DFT results

Calculations on monoclinic Ga$_{2}$InAu$_{2}$ in P2$_{1}$/m, No. 11 with DFT (r2SCAN) yield an interband ε2 (0.5 eV) of 121, an interband ε2 (0.75 eV) of 70, an interband ε2 (1 eV) of 53, an interband ε2 (1.25 eV) of 42, an interband ε2 (1.5 eV) of 36 and an interband ε2 (2 eV) of 26.
Calculations on BaAu6Ge4 in P1 with DFT (r2SCAN) yield a states at the Fermi level per eV per atom of its element (Ba 5d) of 0.25, a states at the Fermi level per eV per atom of its element (Au 5d) of 0.079, a states at the Fermi level per eV per atom of its element (Ge 4s) of 0.058 and a states at the Fermi level per eV per atom of its element (Ge 4p) of 0.42.
Calculations on monoclinic In$_{2}$F$_{3}$ in C2/m, No. 12 with DFT (r2SCAN) yield a highest phonon frequency of 470 cm-1, a highest longitudinal phonon frequency at gamma of 419 cm-1, a mean phonon frequency of 182 cm-1, a Debye temperature of the mean phonon frequency of 350 K, a widest phonon gap of 0 cm-1 and a zero point energy of 33.9 meV/atom.
Calculations on trigonal TcNiAsO$_{7}$ in P$\bar{3}$, No. 147 with r²SCAN+U+rVV10 yield a formation energy of -1.4 eV per atom.
In the lab, TaTl3S4 (I-43m) shows a volume of 28.20 Å³/atom (diffraction). With hybrid DFT (HSE06), we obtain for cubic TaTl$_{3}$S$_{4}$ in I$\bar{4}$3m, No. 217 a volume of 30 Å³ per atom.
Calculations on rhombohedral MoCa$_{3}$O$_{6}$(11$\bar{2}$0) in R$\bar{3}$, No. 148 (terminated by CaO (out of CaO$_{2}$), with 2 O, Ca, 2 O, 2 Mo, 2 O, Ca, 2 O, CaO$_{2}$ and 2 Ca beneath, from the bulk band edges) with hybrid DFT (HSE06) yield a surface electron affinity of 2.5 eV.
With DFT (r2SCAN), we obtain for CaSc4Au5 in P4/mmm an absorption of a small sphere in water (400 to 700 nm) of 28 μm²/μm³ and an absorption of a small sphere in water (700 to 1350 nm) of 8.0 μm²/μm³.
With r²SCAN + spin-orbit coupling, we obtain for monoclinic Fe$_{2}$Zr$_{2}$Ge$_{2}$C in C2/m, No. 12 an orbital moments (spins along b, Fe) of 0.047 μB.
With DFT (r2SCAN), we obtain for tetragonal CoLi$_{5}$N$_{2}$Br in P4/mmm, No. 123 a volume of 14 Å³ per atom.
With DFT (r2SCAN), we obtain for tetragonal Zn$_{7}$AuBa$_{2}$ in P$\bar{4}$m2, No. 115 an elastic constant (C11) of 78.2 GPa, an elastic constant (C12) of 23.1 GPa, an elastic constant (C13) of 44.5 GPa, an elastic constant (C33) of 45.6 GPa, an elastic constant (C44) of 17.1 GPa and an elastic constant (C66) of 2.8 GPa.
Calculations on rhombohedral Y$_{2}$SbS in R$\bar{3}$m, No. 166 with r²SCAN+rVV10 yield a band centre from the Fermi level (filled shells, S 3p) of -5.31 eV.
Calculations on monoclinic NiSr$_{7}$ in C2/c, No. 15 with DFT (r2SCAN) yield an elastic constant (C11) of 28.7 GPa, an elastic constant (C12) of 5.3 GPa, an elastic constant (C13) of 6.3 GPa, an elastic constant (C22) of 25.2 GPa, an elastic constant (C23) of 7.9 GPa and an elastic constant (C33) of 25.0 GPa.
With DFT (PBEsol), we obtain for tetragonal Co$_{2}$YP$_{2}$(100) in P4/nmm, No. 129 (film 3.9 angstroms in thickness) a density of states within about 0.2 eV of the Fermi level of 0.663 states/eV per atom and a largest spin moment on one atom of 0.630 μB.
With HSE06 + spin-orbit coupling, we obtain for holes in CuBe2GaTe4 in I-42m a highest power factor over relaxation time (300 K) of 5.2 ×10¹⁰ W/(m K² s), a highest power factor over relaxation time (600 K) of 17 ×10¹⁰ W/(m K² s) and a highest power factor over relaxation time (900 K) of 35 ×10¹⁰ W/(m K² s).
Calculations on La6Ge3I5 in C2/m with r²SCAN+rVV10 yield a bulk modulus of 32 GPa.
Calculations on monoclinic Au$_{2}$Rb$_{4}$BrCl in P2/m, No. 10 with r²SCAN+rVV10 yield a formation energy of -1.1 eV per atom.